Simulation summary

compound	symmetry	case	functional	remark	result	measured
Zn₃PIBr₂	Pm	-	HSE06 with spin-orbit coupling	-	uniaxial spin fraction at the CB edge (HSE06) 53 %; conduction-band-edge spin splitting calculated with HSE06 0.000 meV; HSE06+SOC band gap 2.81 eV; fraction of the valence-band-edge spin texture along a single axis (HSE06) 99 %; VBM spin splitting (HSE06) 1 meV; Rashba spin-orbit coupling parameter at the bottom of the conduction band in HSE06 0.05 eV Å	-
URhGa5	P4/mmm	-	PBE	-	ρ 9.03 g/cm^3; E_hull (compound itself excluded from the hull) -22 meV atom⁻¹; cohesive energy 4.03 eV atom⁻¹; total DOS at the Fermi energy 0.51 per eV per atom	-
ferroelectric lithium tantalate(112̄0) surface	R3c	10.3 Å film	r2SCAN+D3(BJ)	-	specific surface energy 1.65 J m-2	-
SnGeSe4	P2/m	sheet, 2 layers	PBE+D3(BJ)	-	cleavage energy E_cl 0.38 J m-2	-
LaPd₂Al₂	P4/nmm	-	r2SCAN	-	ρ 6.83 g/cm^3; E_hull (compound itself excluded from the hull) 0 meV atom⁻¹; cohesive energy 4.75 eV atom⁻¹; total DOS at the Fermi energy 0.71 per eV per atom	-
BiSb3	R3m	-	PET-MAD-S 1.6 (machine-learned potential)	doubtful: it relaxed to a cell whose proportions differ from the given one's by over 8%	E_f -0.01 eV atom⁻¹	-
NaLi₃Sn₂	P6₃/mmc	-	r2SCAN	-	cell volume per atom 22.1 Å^3/atom	-
TbCrO4	I41/a	u: 9.0, double counting: following, kelvin: 600	PBEsol+DMFT at 600 K with U = 9 eV, paramagnetic	4f levels left out; 4f moments left out	DMFT gap in the paramagnetic phase 0.0 eV; largest screened local moment along one axis from paramagnetic DMFT 1.0 μB; max. local √⟨m_z²⟩ (DMFT) 1.80 μB	-
Ni₃O₂(PO₄)	P3̄m1	-	PBE	-	E_f -1.12 eV atom⁻¹	-
Li5Fe2N4	I222	-	r2SCAN	-	total magnetic moment per atom 0.00 μB/atom	-
delafossite copper scandium oxide	R3̄m	-	PBEsol	-	second-order elastic constant C33 395.0 GPa; second-order elastic constant C44 19.57 GPa; VRH Poisson's ratio 0.357; v_L (polycrystal) 6.753 km s⁻¹; v_t (polycrystal) 3.182 km s⁻¹; Debye temperature from elastic constants 459.0 K	-
LiAgO₂	Cmme	-	r2SCAN+rVV10	-	E_f -0.89 eV atom⁻¹	-
Li₂MnGe	F4̄3m	-	r2SCAN	-	ρ 3.97 g/cm^3; cohesive energy 2.89 eV atom⁻¹	-
HfMoSi	F4̄3m	wavelength: 633, thickness: 10	PBE, from the optical spectrum	-	intraband plasma frequency 2.70 eV	-
Ba₄MoO₄(PO₄)₂	P3̄m1	-	HSE06	-	calculated bandgap energy 5.45 eV	-
wurtzite zinc sulphide	P6₃mc	-	HSE03	-	calculated minimum direct energy gap 3.323 eV	band gap = 3.91 eV (2H, 2 K, gap at Gamma)
zinc(II) selenide (ZnSe)	-	-2% biaxial strain in the (111) plane	PBEsol	without LO-TO splitting	ω_max(Γ) 220 cm⁻¹	unstrained ZnSe (zinc blende, F-43m): highest zone-centre phonon = 205 cm⁻¹ (powder, 300 K, Raman scattering)
LuPtAl	P6̄2m	-	PBE	-	ρ 11.49 g/cm^3; E_hull (compound itself excluded from the hull) 27 meV atom⁻¹; cohesive energy 5.50 eV atom⁻¹; total DOS at the Fermi energy 0.61 per eV per atom	-
CaLaGaO4	Cmc21	-	HSE06	-	calculated bandgap energy 5.43 eV	-
Mg₃Be₂Zr₂N₆	R3̄m	-	r2SCAN	-	total magnetic moment per atom 0.00 μB/atom	-
TiZn₃	Fm3̄m	-	r2SCAN	-	E_f -0.11 eV atom⁻¹	-
holmium oxytelluride (Ho₂O₂Te)	I4/mmm	-	r2SCAN	-	ρ 8.68 g/cm^3; E_hull (compound itself excluded from the hull) -115 meV atom⁻¹	-
MnVF₄	P2₁/c	-	r2SCAN+U	-	max. AM spin splitting 0.03 eV; mean altermagnetic spin-splitting energy ⟨ΔE⟩ 0.006 eV; altermagnetic (AM) stabilisation energy ΔE = min(E_non-AM) − min(E_AM) 5.0 meV per magnetic atom	-
LiMnFeO4	Pmn21	-	r2SCAN+U	-	ρ 4.46 g/cm^3; E_hull (compound itself excluded from the hull) 59 meV atom⁻¹	-
CsNbMoN₄	P6₃	temperature: 300	r2SCAN	-	lattice thermal conductivity along the most conductive direction at 300 K (BTE, r2SCAN) 2.44 W/mK; isotope-pure κ_ph at T = 300 K, averaged over directions (BTE, r2SCAN) 1.72 W/mK; mode-averaged phonon linewidth normalized by frequency at 300 K with the r2SCAN meta-GGA 5.9 %; 4ph scattering rate Γ_4ph normalised by the total rate for heat-carrying modes at 300 K (BTE with r2SCAN force constants) 31 %; phonon mean-free-path at a normalised accumulated thermal conductivity of 0.5 at 300 K (Peierls–Boltzmann equation, r²SCAN) 2.0 nm	-
lutetium oxybromide (LuOBr)	Pmmn	-	rev-vdW-DF2	-	total magnetic moment per atom 0.00 μB/atom	-
AlHSe	P3m1	-	r2SCAN+rVV10	-	total magnetic moment per atom 0.00 μB/atom	-
CsCuTe	P6₃/mmc	-	HSE06	-	calculated lowest direct bandgap 1.53 eV; ρ 5.24 g/cm^3	-
NiFeCrO₄	Imma	-	r2SCAN+U	-	ρ 5.33 g/cm^3	-
CsHgSbTe₃	Cc	-	HSE06	-	calculated lowest direct bandgap 1.07 eV	-
10^15 cm⁻³ N-doped Cu₂O from growth at 700 °C and anion share 1	-	-	r2SCAN	-	log₁₀ of the free-hole density n_h in cm⁻³ 19.39; common logarithm of the compensating charge per cubic centimetre 14.71; chemical potential excess over saturation -0.176 eV	-
Mg₂ScSbO₆	R3	-	r2SCAN	-	CBM effective mass 0.54 mₑ	-